Computed values

Calculations on weberite (Na2MgAlF7) with a hybrid's calculation of manganese's light (HSE06 ΔSCF on r2SCAN+U's structure, scaled to measurement) yield a luminescence energy of divalent manganese of 2.073 eV. Calculations on Mg3ZnO4 [Pm-3m] with a hybrid's calculation of manganese's light (HSE06 ΔSCF on r2SCAN+U's structure, scaled to measurement) yield a luminescence energy of divalent manganese of 1.74 eV. Calculations on Ca2CdTeO6 [P2_1/c] with a hybrid's calculation of manganese's light (HSE06 ΔSCF on r2SCAN+U's structure, scaled to measurement) yield a luminescence energy of divalent manganese of 2.072 eV.